Computed values

C₂GeTa₂Zr₅ (I4/mmm) was studied in HSE06 (remark: doubtful: the cell and its end members may not have kept one structure), where its energy relative to the composition-weighted average of Zr₃TaC and Ge₃TaC in their Pm3̄m forms equals -72.49 meV atom⁻¹.
Cs₆MnTe₄ (P6₃mc) was studied in r2SCAN+rVV10, where its magnetization M equals 0.5 μB/atom.
GeS₄SeZr₂ (P2₁/m) was studied in HSE06, where its computed Eg (direct) equals 1.03 eV, its computed band-gap energy (incl. SOC) equals 0.96 eV, its density ρ equals 3.65 g/cm^3 and its E_compound − E_competing phases equals 8 meV atom⁻¹.
BeTe (P-3m1) was studied in rev-vdW-DF2, where its lowest optical-branch frequency at the BZ center (negative for an imaginary mode) equals 37.76 cm-1, its average lattice thermal conductivity at 300 K equals 17.60 W/m·K, its κph(300 K) perpendicular to the c axis equals 25.27 W/m·K, its κL along the c axis at 300 K equals 2.261 W/m·K and its average lattice thermal conductivity of the isotopically pure crystal at 300 K equals 18.90 W/m·K.
CdMg₂Se₅Zn₂ (I4̄m2) (on the lattice of Mg2CdZn2S5) was studied in HISS, where its computed minimum vertical band gap equals 3.637 eV.
CdO (I4/mcm) was studied in r2SCAN shifted to the HSE06 gap, where its computed absorption onset relative to the band gap equals 0.92 eV, its photon energy at which the direct absorption coefficient reaches 10 μm⁻¹ equals 2.77 eV, its direct-transition absorption coefficient α(589 nm) equals 4.2 per μm and its maximum theoretical PV efficiency for a 0.5-micrometer-thick absorber (direct absorption only) equals 10.2 %.
Within r2SCAN+U, Mo₂O₄Zn (Fd3̄m) is found to have a phonon contribution to the Helmholtz free energy (T = 50 K) of 65 meV atom⁻¹, a phonon contribution to the Helmholtz free energy (T = 100 K) of 64 meV atom⁻¹, a phonon contribution to the Helmholtz free energy (T = 200 K) of 55 meV atom⁻¹, a phonon contribution to the Helmholtz free energy (T = 298 K) of 39 meV atom⁻¹, a phonon contribution to the Helmholtz free energy (T = 600 K) of -46 meV atom⁻¹ and a phonon contribution to the Helmholtz free energy (T = 1000 K) of -214 meV atom⁻¹.
Fe₃O₁₄P₄ (P2₁/c) was studied in r2SCAN+U, where its avg. Bader charge (Fe) equals 1.88 e, its avg. Bader charge (P) equals 3.89 e and its avg. Bader charge (O) equals -1.51 e.
cubic perovskite KMnF3 (Pm-3m) was studied in revTPSS, where its mean atomic volume equals 15 Å3/atom. Experiment gives it a volume of 14.65 Å³/atom (293 K, diffraction).
Within r2SCAN+rVV10, the (102) surface of CuBS2 (I-42d) is found to have a surface energy σ of 0.7 J/m^2.
Au₂Rb₂SSe (Amm2) was studied in r2SCAN+rVV10, where its average Bader volume of Rb equals 27.2 Å^3, its average Bader volume of Au equals 31.3 Å^3, its average Bader volume of Se equals 33.2 Å^3 and its average Bader volume of S equals 30.2 Å^3.
Within r2SCAN, CuMgZr (I4mm) is found to have a spectral reflectance R(λ) at 450 nm of 53 %, a spectral reflectance R(λ) at 550 nm of 44 %, a spectral reflectance R(λ) at 633 nm of 47 % and a spectral reflectance R(λ) at 650 nm of 47 %.